DFT results

r²SCAN+rVV10 with HSE06 band edges gives Cm ScAl3N4(010) [wurtzite (11-20)] on Cmc21 Y3GaO6(110) a barrier height for holes going from ScAl$_{3}$N$_{4}$ to Y$_{3}$GaO$_{6}$ of 0.813 eV and a barrier height for electrons going from Y$_{3}$GaO$_{6}$ to ScAl$_{3}$N$_{4}$ of 0.419 eV.
r2SCAN gives Hf$_{2}$FeSi$_{2}$ [C2/m] a calculated band-gap energy (incl. SOC) of 0.00 eV.
r2SCAN gives InNbS$_{2}$ [P6$_{3}$/mmc] a NN Nb–S separation of 2.47 Å and a NN In–S separation of 2.81 Å.
r2SCAN gives Ca2Ni4GaSi3 [P-4m2] a plasma energy of 4.76 eV, an rms electron group velocity at E$_{F}$ of 4.79 ×10⁵ m/s, a ρλ of 10.7 ×10⁻¹⁶ Ω m², a lowest free-carrier plasma energy of 3.89 eV, a largest principal plasma frequency of 5.14 eV and a ρλ product along the best axis of 8.85 ×10⁻¹⁶ Ω m².
rVV10 gives Ge$_{3}$S$_{5}$Se [Cm] ((001) biaxial strain, ε = +2%) a frequency of the lowest Γ-point optical mode (negative values denote imaginary frequencies) of 61.99 cm-1.
r²SCAN+rVV10 predicts that a cubic Sc$_{3}$InN(100)/orthorhombic Ba$_{2}$ZnAs$_{2}$(110) junction, coincidence cell 2 (remark: this method failed a lab check: work of separation) has an ideal work of separation of 1.50 J m-2.
HSE06 gives CuTaO$_{3}$ [C2/m] a calculated E$_{g}$^dir of 3.05 eV, a calculated band-gap energy (incl. SOC) of 2.95 eV, a crystal density of 6.87 g/cm^3 and an E$_{compound}$ − E$_{competing}$ phases of 8 meV atom⁻¹. In experiments on CuTaO3 (R-3c), the band gap is 2.23 eV (powder, diffuse reflectance).
HSE06 + spin-orbit coupling predicts that electrons in Cu$_{2}$InBS$_{4}$ [I-4] has a (PF/τ)_max (300 K) of 2.9 ×10¹⁰ W/(m K² s), a (PF/τ)_max (600 K) of 9.3 ×10¹⁰ W/(m K² s) and a (PF/τ)_max (900 K) of 17 ×10¹⁰ W/(m K² s).
r²SCAN+rVV10 gives C$_{7}$H$_{5}$MgNO$_{5}$ [P2$_{1}$/c] a bulk modulus K of 34 GPa.
r²SCAN+rVV10 with HSE06 band edges gives cubic InSb(110) covered by rhombohedral Pd$_{20}$Te$_{7}$(01-12) (remark: this method failed a lab check: a barrier's change between two metals on one substrate) an n-type Schottky barrier height of 0.01 eV and a p-type Schottky barrier height of 0.08 eV.
r²SCAN, from the Fermi surface gives Cu$_{5}$Te$_{4}$ [P-3m1] an average unscreened plasma frequency of 2.81 eV.
r2SCAN gives Pd$_{4}$Pt$_{4}$In [I4/mmm] a reflectance at a wavelength of 450 nm of 64 %, a reflectance at a wavelength of 550 nm of 68 %, a reflectance at a wavelength of 633 nm of 71 % and a reflectance at a wavelength of 650 nm of 72 %.
HSE06 + spin-orbit coupling gives holes in Hf$_{3}$SiO$_{8}$ [P-43m] (remark: The holes are so heavy that they may hop rather than move in bands, which the calculation assumes) a (PF/τ)_max (300 K) of 35 ×10¹⁰ W/(m K² s), a (PF/τ)_max (600 K) of 44 ×10¹⁰ W/(m K² s) and a (PF/τ)_max (900 K) of 46 ×10¹⁰ W/(m K² s).
r2SCAN gives Mg$_{5}$ZnO$_{6}$ [C2/m] (600 K) a frequency below which phonons contribute 50% of κ$_{L}$ of 101 cm-1 and a frequency below which phonons contribute 90% of κ$_{L}$ of 416 cm-1.
r²SCAN+rVV10 predicts that Ba$_{12}$Sb$_{5}$P$_{2}$ [C2/m] has a mean Ba Bader volume of 37.9 Å^3, a mean Sb Bader volume of 69.8 Å^3 and a mean P Bader volume of 45.0 Å^3.
r²SCAN+U predicts that Ca$_{4}$FeGa$_{3}$O$_{10}$ [P2$_{1}$/c] has a per-atom electron population of the occupied Fe(3d) states of 5.7, a VBM-referenced center of mass of the occupied Fe 3d partial DOS of -5.64 eV, a per-atom electron population of the occupied Ga(4s) states of 0.5, a VBM-referenced center of mass of the occupied Ga 4s partial DOS of -6.18 eV, a per-atom electron population of the occupied Ga(4p) states of 0.8 and a VBM-referenced center of mass of the occupied Ga 4p partial DOS of -3.87 eV.
r2SCAN predicts that CuAg$_{2}$Al$_{6}$ [Immm] has a NN Cu–Al separation of 2.48 Å and a NN Ag–Al separation of 2.61 Å.
PBEsol predicts that the Y$_{2}$IrNi (010) surface [Amm2] (t$_{film}$ = 7.7 Å) has a N(E) within ~0.2 eV of E$_{F}$ of 0.743 states/eV per atom.
PBEsol predicts that a neutral v$_{\mathrm{Mn}}$ center in BaMn$_{2}$As$_{2}$O [P4/mmm] (24-atom host supercell, chemical potentials taken from the elemental phases) has a formation energy of 0.47 eV.
r2SCAN gives Cu$_{4}$Al$_{3}$ [R-3] a reflectance at a wavelength of 450 nm of 68 %, a reflectance at a wavelength of 550 nm of 66 %, a reflectance at a wavelength of 633 nm of 65 % and a reflectance at a wavelength of 650 nm of 65 %.
PBEsol gives Si$_{4}$GeSn$_{3}$ [Cmm2] ((001) biaxial strain, ε = +4.5%) a frequency of the lowest Γ-point optical mode (negative values denote imaginary frequencies) of 56.95 cm-1.
r²SCAN+D3(BJ) predicts that TeSe$_{3}$O$_{8}$ [Pm] (uniaxial [010] strain of +1%) has a strong-absorption onset (α = 10 μm⁻¹) of 4.308 eV, a power reflection coefficient at 589 nm of 14.16 %, a refractive index n (λ = 589 nm) of 2.207, a k (589 nm) of 0.000, a refractive index n (λ = 193 nm) of 2.164 and a k (193 nm) of 1.506.
r²SCAN+rVV10 gives an orthorhombic TiSi(110)/ferroelectric orthorhombic ZrO$_{2}$(110) junction (remark: this method failed a lab check: work of separation) an ideal work of separation of 1.96 J m-2.
r2SCAN predicts that IrGaSn [I4/mmm] has a formation energy per atom of -0.34 eV atom⁻¹.